{"compound": "Cs2F6Rh", "space_group": "No. 164", "method": "SevenNet-0 (machine-learned potential)", "volume [Å³ per atom]": 20}
{"compound": "Ti2Pd", "space_group": "Cmcm", "lab value": "Ti2Pd (I4/mmm): volume 16.00 Å³/atom (diffraction)", "method": "DFT (r2SCAN)", "volume [Å³ per atom]": 16}
{"compound": "Zr2GeN", "space_group": "P63/mmc", "method": "MS-PBEl", "volume [Å³ per atom]": 16}
{"compound": "Pb2SeTe2", "space_group": "No. 63", "method": "DFT (PBEsol)", "volume [Å³ per atom]": 31}
{"compound": "LaOTe2V", "space_group": "No. 12", "method": "r²SCAN+rVV10", "volume [Å³ per atom]": 23}
{"compound": "BaAgO2", "space_group": "P4/mmm", "method": "DFT (r2SCAN)", "volume [Å³ per atom]": 17}
{"compound": "orthorhombic GeN2Zn", "lab value": "volume 11.40 Å³/atom (diffraction)", "method": "SevenNet-l3i5+D3(BJ) (machine-learned potential)", "volume [Å³ per atom]": 11}
{"compound": "Co2Hf5Te2", "space_group": "No. 63", "method": "DFT (r2SCAN)", "volume [Å³ per atom]": 20}
{"compound": "BaO16Ta6", "space_group": "No. 38", "method": "DFT (r2SCAN)", "volume [Å³ per atom]": 13}
{"compound": "AgF6Te", "space_group": "No. 225", "method": "MS-B86bl", "volume [Å³ per atom]": 21}
{"compound": "C6H3I2NTe3", "space_group": "No. 2", "method": "r²SCAN+D3(BJ)", "volume [Å³ per atom]": 20}
{"compound": "CdCl3Rb", "space_group": "No. 194", "system": "+0.75% (10-10) biaxial strain", "lab value": "unstrained CdCl3Rb (Pnma): volume 26.90 Å³/atom (diffraction)", "method": "DFT (PBEsol)", "volume [Å³ per atom]": 29}